Simulation summary

| crystal | symmetry | system | experiment | method | calculated VBM–CBM gap [eV] |
|---|---|---|---|---|---|
| Fe2Sb3 | R-3c | +1.5% biaxial strain in the (0001) plane | - | HSE | 0.0 |
| Ba4AsTe2I | No. 139 | - | - | evGW@r2SCAN | 1.9 |
| C14H11NO3S | No. 2 | - | - | HSE | 3.4 |
| Ni5GeAl | No. 123 | - | - | r²SCAN | 0.0 |
| GdSb5O12 | No. 166 | - | - | HSE | 4.7 |
| Sc2ZnSi2 | No. 12 | - | - | r²SCAN | 0.0 |
| K2(AsF6)F2 | No. 12 | - | - | HSE | 4.3 |
| LaMnIn5 | No. 123 | - | - | AM05 | 0.0 |
| C17H15N7O | No. 2 | - | - | HSE | 3.6 |
| Ag2MgSbSe4 | No. 82 | - | - | HSE | 0.0 |
| Sc2(SeO3)(SeO4)(TeO3) | P21/c | - | - | HSE | 5.4 |
| CsLaS2O8 | No. 164 | - | - | r2SCAN+D3(BJ)-ATM | 5.4 |
| MoO2Cl2·H2O | No. 31 | - | - | HSE | 3.5 |
| In2GaAlN4 | No. 44 | +1% (001) biaxial strain | - | mTASK | 1.3 |
| delafossite CuFeO2 | - | - | band gap 1.15 eV (optical) | HSE | 1.9 |
| NbRuCoPt | No. 47 | +3% (001) biaxial strain | - | HSE | 0.0 |